Calculated properties

With r²SCAN, we obtain for O substituting for F in SrCaF2 (space group R-3m) (6.25% O) a cell length a of 4.107 Å, a c-axis length of 18.89 Å, a mean distance between the dopant and its 4 nearest neighbours of 2.353 Å and a relative change in volume per atom of -0.123 %.
Calculations on Ge substituting for Bi in RbInBiH (space group R3m) (1 in 8) with r²SCAN yield a cell length a of 4.638 Å, a c-axis length of 20.42 Å, a mean distance between the dopant and its 3 nearest neighbours of 2.689 Å and a relative change in volume per atom of -2.203 %.
With GGA-PBE, we obtain for MnIrSn (space group F-43m) a cell length a of 6.145 Å. Experimentally, MnIrSn (F-43m) has a = 6.182 Å (diffraction).
Calculations on orthorhombic HfZrNi2Au (space group Cmmm) ((001) in-plane biaxial strain of +2%) with r²SCAN yield a cell length a of 10.04 Å, a lattice parameter b of 10.06 Å, a c-axis length of 3.221 Å, a mass per unit volume of 11.93 g/cm3, a nearest-neighbor distance averaged over all atoms of 2.602 Å and a minimum first-shell coordination distance d_min of Hf of 2.601 Å.
Calculations on Ta2Ru (space group C2/m) (-1.2% uniaxial strain along [100]) with r²SCAN yield a cell length a of 10.12 Å, a lattice parameter b of 3.192 Å, a c-axis length of 6.529 Å, a mass per unit volume of 15.56 g/cm3, a nearest-neighbor distance averaged over all atoms of 2.688 Å and a minimum first-shell coordination distance d_min of Ru of 2.684 Å.
With r²SCAN, we obtain for hexagonal HfRuGe (space group P-6m2) a cell length a of 4.290 Å, a c-axis length of 3.108 Å, a mass per unit volume of 11.80 g/cm3, a nearest-neighbor distance averaged over all atoms of 2.626 Å and an average distance from Ge to its 3 nearest neighbors of 2.477 Å.
With r²SCAN, we obtain for a Co substitutional on Hf (Co_Hf) in hexagonal Hf2S (space group P6_3/mmc) (substitution level 1/16) a cell length a of 3.365 Å, a c-axis length of 11.79 Å, a mean distance between the dopant and its 3 nearest neighbours of 2.608 Å and a relative change in volume per atom of -0.602 %.
With r²SCAN, we obtain for smithsonite (ZnCO3) (space group R-3c) (pressure: 4.5 GPa) a cell length a of 4.619 Å, a c-axis length of 14.69 Å, a mass per unit volume of 4.604 g/cm3, a nearest-neighbor distance averaged over all atoms of 1.442 Å, a minimum first-shell coordination distance d_min of C of 1.282 Å and a longest center-to-vertex distance in the C coordination polyhedron of 1.282 Å. As measured, ZnCO3 (R-3c) at ambient pressure has a = 4.646, c = 15.002 Å (single crystal, single-crystal X-ray diffraction). As measured, ZnCO3 (smithsonite, calcite type, R-3c) at ambient pressure has a density of 4.43 g/cm³ (specific gravity).